Computed values

At the HSE06 level, migration of the S_{O}–V_{O} pair in rutile SnO2 (+2 charge state) shows a migration barrier Em in the [0 0 1] direction of 2.19 eV and a highest TS energy among impurity hops of 2.11 eV.
According to r²SCAN, 2H-AgInO2 (No. 194) has a bulk modulus B of 127 GPa.
At the r²SCAN level, tetragonal MgNbZn6 (No. 123) shows a formation enthalpy of -0.07 eV atom⁻¹.
According to r²SCAN, orthorhombic Ca3Cu2Sn3 (No. 63) has a worst-axis ρ0λ of 36.6 ×10⁻¹⁶ Ω m².
At the r²SCAN level, ScIrZn (Cmcm) shows a Zn NQCC (absolute value) of 29.4 MHz and a highest nuclear quadrupole resonance frequency of zinc of 8.77 MHz.
At the r²SCAN with spin–orbit coupling level, monoclinic GeIrS (No. 14) shows a VB spin splitting of 0.00 meV, a linear-in-k valence-band spin-splitting parameter of 0.00 eV Å, a conduction band spin-splitting energy of 0.00 meV and a conduction-band spin-splitting coefficient α of 0.00 eV Å.
At the evGW0 from r²SCAN level, chalcopyrite MgSiAs2 shows a minimum direct band gap (evGW0) of 2.18 eV. Measurements on it find a band gap of 1.83 eV.
At the r²SCAN+U, scaled to measurement level, Mg2CdS3 (P-3m1) (ion: Mn2+, site: Cd) shows a r²SCAN+U emission energy Eem of Mn²⁺ of 1.85 eV.
According to optB86b-vdW, EuO (Fm-3m) has a bulk modulus B of 108 GPa. Experiment gives it a bulk modulus of 110 GPa.
According to r²SCAN, K3La(PO4)2 (P21/m) has a formation enthalpy of -2.83 eV atom⁻¹.
According to r²SCAN+rVV10 shifted to the HSE06 gap, PdPoBr2 (P21/m) has a long-wavelength limit of the optical refractive index n∞ of 3.68, a high-frequency dielectric constant of 13.5, a refractive index at a wavelength of 589 nm of 4.97, a double refraction at long wavelengths of 0.851, a birefringence at a wavelength of 589 nm of 1.589 and a direct-transition absorption onset at α = 1 × 10⁴ cm⁻¹ of 1.41 eV.
At the r²SCAN level, trigonal CaBiSbO6 (No. 163) shows a cell volume per atom of 14.0 Å^3/atom.
At the HSE06 level, electrons as charge carriers in rhombohedral KErO2 (No. 166) shows a maximum S²σ/τ at 300 K of 13 ×10¹⁰ W/(m K² s), a maximum S²σ/τ at 600 K of 39 ×10¹⁰ W/(m K² s) and a maximum S²σ/τ at 900 K of 70 ×10¹⁰ W/(m K² s).
At the r²SCAN+rVV10 level, monoclinic LiSbBr6 (No. 12) shows a conduction-band density-of-states effective mass of 0.39 mₑ, a NC (300 K) of 6.1e+18 cm^-3, an energy separation between the two lowest conduction bands of 4.78 eV, a hole mass of 3.9 mₑ, a DOS effective mass m*_DOS (holes) of 6.4 mₑ and a Nv at 300 K of 4e+20 cm^-3.
According to PBEsol+SOC, AlB2-type MnB2 (P6/mmm) has an electronic density of states near the Fermi level (within about 0.4 eV) of 0.268 states/eV per atom, a maximum site-projected spin moment of 2.378 μ_B and a largest magnitude of the atomic orbital moment μL of 0.003 μ_B. As measured, MnB2 (P6/mmm) has an ordered moment of 2.6 μB (for Mn, 77 K).
According to r²SCAN, trigonal K2FeS2F (No. 164) has a conduction-band density-of-states effective mass of 9.3 mₑ, a NC (300 K) of 7.1e+20 cm^-3, a spacing of the two lowest conduction bands in the spin channel of the CBM of 0.00 eV, a hole mass of 2.8 mₑ, a DOS effective mass m*_DOS (holes) of 6.5 mₑ and a Nv at 300 K of 4.1e+20 cm^-3.
At the r²SCAN level, the (10-1) monoclinic ZrAsP surface (No. 12) shows a work function of 4.74 eV.
At the r²SCAN level, an Al3Re electrode on a-Al2O3 (remark: a learned potential made the glass) shows a separated-electrode WF of 4.081 eV and an unrelaxed interfacial separation energy per unit area of 1.826 J/m².
At the r²SCAN+rVV10 level, RbIn2TaCl8 (P2/m) shows a formation enthalpy of -1.52 eV atom⁻¹.
According to r²SCAN+rVV10, trigonal ordered MoSe0.5S1.5 (No. 156) (evaluated at temperature T = 300 K) has a wavenumber below which modes carry 50% of the heat in a polycrystal with 100 nm grains of 113 cm-1 and a wavenumber below which modes carry 90% of the heat in a polycrystal with 100 nm grains of 174 cm-1.
At the r²SCAN level, the (0001) 4H-Ge surface (top layer Ge, then Ge, pattern: 2 of 2 that end so) shows a surface energy of 1.39 J/m². As measured, Ge (Fd-3m) has a surface energy of 1.06 J/m² ({111} implied).
According to r²SCAN, monoclinic LiEu2Al(CN2)4 (No. 15) has an E_above_hull of 7 meV/atom, a cohesive energy of 5.68 eV atom⁻¹ and a mass per unit volume of 3.73 g/cm³.
According to r²SCAN+rVV10, non-crystalline Si33.9Zr3.8O36.1N26.2 (remark: a learned potential made the glass; this method failed its lab check; its conductivities tend to be low) has an Allen-Feldman thermal conductivity at 300 K of 1.01 W/m·K and a thermal diffusivity (300 K) of 0.514 mm²/s.
According to r²SCAN, hexagonal Zr5Rh3 (No. 193) has a superconducting pairing gap of 1.3 meV, a relative variation of the superconducting energy gap Δ of 50 %, a λL of 100 nm, a coherence length ξ of 19 nm, a phonon-enhanced Sommerfeld coefficient of 35 mJ/(K² mol of formula units) and a spin-summed Fermi-level DOS of 0.83 per eV per atom.